Calculated properties

Rb2TlLuF6 [Pc] was studied in HSE06, where its formation energy equals -3.20 eV/atom.

AgAl3 [No. 123] was studied in PBEsol, where its formation energy equals -0.03 eV/atom.

RbCr3TaO9 [No. 31] was studied in PBE+U, where its formation energy equals -2.36 eV/atom.

Within r2SCAN+rVV10, CsNbOF4 [P4] is found to have a formation energy of -3.33 eV/atom.

Within r²SCAN, Na2ScO2F [No. 164] is found to have a formation energy of -3.06 eV/atom.

Within PBEsol, Ta2TiC3 [No. 164] is found to have a formation energy of -0.80 eV/atom.

ThZnPN [No. 129] was studied in r²SCAN, where its formation energy equals -1.32 eV/atom.

Within r²SCAN, EuAlH5 [No. 4] is found to have a formation energy of -0.40 eV/atom.

Within r2SCAN+rVV10, BaMg4Ge2 [No. 136] is found to have a formation energy of -0.39 eV/atom.

Cs3FeSe3 [No. 2] was studied in r2SCAN+rVV10, where its formation energy equals -1.16 eV/atom.

Ba2ThTeO6 [No. 148] was studied in r²SCAN, where its formation energy equals -2.72 eV/atom.

Within r2SCAN+U+rVV10, TlMnCl3 [No. 74] is found to have a formation energy of -1.47 eV/atom.

CsNaPb2Cl6 [No. 123] was studied in PBE (remark: doubtful: it includes the strain energy of another functional's geometry), where its formation energy equals -1.41 eV/atom.

MgGeN2 [No. 156] was studied in WC, where its formation energy equals -0.44 eV/atom.

RaSrNH [R-3m] was studied in r2SCAN+rVV10, where its formation energy equals -0.67 eV/atom.

Hg4B4O8·H2O [C2] was studied in r²SCAN, where its formation energy equals -1.58 eV/atom.

Within r²SCAN, ScAlCO [No. 186] is found to have a formation energy of -1.92 eV/atom.

Within r2SCAN+rVV10, BaThTe4 [P21] is found to have a formation energy of -1.49 eV/atom.

Within r2SCAN+rVV10, Ca2(C2O4)Cl2·2H2O [C2/m] is found to have a formation energy of -1.85 eV/atom.

Within MACE-MPA-0 (machine-learned potential), NbMo [No. 129] (superlattice with 4/4 periodicity) is found to have a formation energy of -0.05 eV/atom.

CrNiAs [No. 62] was studied in PBE, where its formation energy equals -0.22 eV/atom.

In experiments on MgCuAl2 (Cmcm), the formation enthalpy is -63.22 kJ/mol. Within r²SCAN, S-phase MgCuAl2 is found to have a formation energy of -0.20 eV/atom.

When Ti2N (P42/mnm) is measured, the formation enthalpy is -397.4 kJ/mol (handbook value quoted as experimental). Within r²SCAN, epsilon-Ti2N [P42/mnm] is found to have a formation energy of -1.46 eV/atom.

ZnSiPAs [No. 160] was studied in LDA, where its formation energy equals -0.18 eV/atom.